First-principles data

Formula & Symmetry & System & Functional & Remark & Result & measured \\
\hline
monoclinic K2HOBr & P2_1/m & (100) surface, 6.3 Å thick film & DFT-LDA & - & E_vac − E_CBM 1.50 eV & - \\
MgScCu2 & Immm & - & DFT (r2SCAN) & - & D(E) averaged from about 0.4 eV below to about 0.4 eV above EF 0.596 states/eV per atom & - \\
ε-TaN & P-62m & - & fully quasi-harmonic phonons in HSE06 (with r2SCAN's k-mesh correction) & - & HSE06 fully quasi-harmonic mean linear CTE at 300 K 3.9 ppm/°C & linear thermal expansion coefficient 3.2 10⁻⁶/K (ε, hexagonal) \\
monoclinic In2Se5 & Cc & - & r2SCAN+rVV10 & - & average frequency weighted by the In partial VDOS 116 cm-1; average frequency weighted by the Se partial VDOS 136 cm-1 & - \\
monoclinic BaPaZnP3 & P2_1/m & - & r2SCAN+rVV10 & - & Vzz at the Ba nucleus -3.37 ×10²¹ V/m²; quadrupole asymmetry parameter for barium 0.08; size of the Ba NMR quadrupolar coupling CQ 19.2 MHz; highest pure quadrupole resonance frequency of barium 9.62 MHz; Vzz at the Pa nucleus 17.4 ×10²¹ V/m²; quadrupole asymmetry parameter for protactinium 0.25 & - \\
rhombohedral V8W5 & R-3m & - & DFT (r2SCAN) & - & magnetic moment per atom 0.00 Bohr magnetons per atom & - \\
Sr4Bi2O & P21/m & - & r2SCAN+rVV10 & - & elastic stiffness C46 -3.2 GPa & - \\
amorphous Ge14Sb53Se33 & - & - & r2SCAN+rVV10 & a learned potential made the glass & mass density 5.538 g/cc; Young's modulus 28.700 GPa; mean coordination number ⟨r⟩ 2.917; average bond length d_avg 2.706 Å; E_form -0.025 eV/atom & - \\
orthorhombic Ce3HfO7 & Cmcm & - & r2SCAN+U & - & total spin magnetic moment with spin-orbit coupling 1.97 μB per formula unit & - \\
orthorhombic Ta3FeB7 & Cmcm & - & DFT (r2SCAN) & - & ⟨q_Bader⟩(Ta) 1.55 e; ⟨q_Bader⟩(Fe) 0.32 e; ⟨q_Bader⟩(B) -0.71 e & - \\
AlB2 & P6/mmm & - & DFT (PBEsol) & - & V/N 8.5 Å3/atom & - \\
monoclinic K5AmO5 & C2/m & - & DFT (r2SCAN) & - & effective mass of electrons 4.50 mₑ & - \\
Fm-3m TiN (100) on I-42d AgGaS2 (101) & - & - & r2SCAN+rVV10 & - & shortest distance across the interface 1.99 Å; interface dipole barrier -1.95 eV & - \\
tetragonal Hf3Mn2Ir & P4/mmm & (110) surface, 8.9 Å thick film & hybrid DFT (HSE06) & - & calculated band-gap energy 0.00 eV & - \\
Mg5CuAg2 & Pbam & - & DFT (r2SCAN) & - & plasma frequency 6.65 eV; Fermi velocity vF (rms) 10.3 ×10⁵ m/s; product of electrical resistivity ρ and carrier mean free path λ 12.1 ×10⁻¹⁶ Ω m²; ωp,min 6.16 eV; max. plasma freq. 6.91 eV; ρ × λ (best axis) 11.5 ×10⁻¹⁶ Ω m² & - \\
LiThF5 & I41/a & - & DFT (r2SCAN) & - & compression modulus 83 GPa & - \\
monoclinic Sr2CaMgSe4 & P2/m & - & r2SCAN+rVV10 & - & cv at 298 K 0.345 J g⁻¹ K⁻¹ & - \\
rhombohedral KSmIn2I6 & R3 & - & r2SCAN+rVV10 & - & effective mass of electrons 2.60 mₑ & - \\
orthorhombic Ba2HgS3 & Pnma & (100) surface, terminated by Ba over S, from the bulk band edges & r2SCAN+rVV10 & - & E_vac − E_CBM 3.01 eV & - \\
tetragonal CaPbHfNbO6 & P4/nmm & - & MACE-MPA-0 (machine-learned potential) & without LO-TO splitting & top zone-centre optical mode 766 cm-1 & - \\
hexagonal CsVCl3 & - & - & DFT (PBEsol) & doubtful & heat of formation -1.60 eV/atom & - \\
tetragonal CaAuZn2Si & I4mm & -3.6% axial strain in the [100] direction & PET-OMAD-S (machine-learned potential) & - & softest optical mode frequency at q = 0 (negative if unstable) 96.14 cm-1 & - \\
PbVTeO6 & P-31c & - & DFT (r2SCAN) & - & ab-plane effective electron mass 5.8 mₑ; effective electron mass in the c direction 5.0 mₑ & - \\
rhombohedral MgCd4S4Te & R3m & +2.4% [0001] uniaxial strain, lateral dimensions fixed & DFT (PBEsol) & - & calculated band-gap energy 0.00 eV & - \\
monoclinic HfTiN & C2/m & - & DFT (r2SCAN) & - & V/N 14.0 Å3/atom & - \\
monoclinic La4SnAsSe2 & P2/m & - & r2SCAN+rVV10 & - & Vzz at the Sn nucleus -0.91 ×10²¹ V/m²; quadrupole asymmetry parameter for tin 0.76; Vzz at the As nucleus 1.76 ×10²¹ V/m²; quadrupole asymmetry parameter for arsenic 0.47; size of the As NMR quadrupolar coupling CQ 13.2 MHz; highest pure quadrupole resonance frequency of arsenic 6.85 MHz & - \\
hexagonal HfS2 & P6_3/mmc & - & HSE06+D3 & - & V/N 22.6 Å3/atom & - \\
P6/mmm YSi2 (10-10)/I4/mmm Cs2HgO2 (001) contact & - & - & r2SCAN+rVV10 with HSE06 band edges & this method failed a lab check: a barrier's change between two metals on one substrate & n-type SBH 2.64 eV; p-type SBH 0.77 eV & - \\
cubic ZrB12 & Fm-3m & - & DFT (r2SCAN) & - & electron-phonon resistivity at 300 K 20.0 uOhm cm & resistivity 17.95 μΩ cm (cubic dodecaboride (UB12 type), single crystal, 300 K, DC four-lead resistivity) \\
CaMoO3 & P21/c & - & r2SCAN+U & - & elastic stiffness C46 1.5 GPa & - \\
monoclinic ZnH2Se2O8 & P2_1/c & - & DFT (r2SCAN) & - & elastic stiffness C44 18.0 GPa; elastic stiffness C55 16.5 GPa; elastic stiffness C66 27.2 GPa; elastic stiffness C15 -0.6 GPa; elastic stiffness C25 2.6 GPa; elastic stiffness C35 -2.5 GPa & - \\
monoclinic Na2CeMnCl8 & P2/m & - & r2SCAN+U+rVV10 & - & mean local plus induced spin moment per Mn atom 5 Bohr magnetons & - \\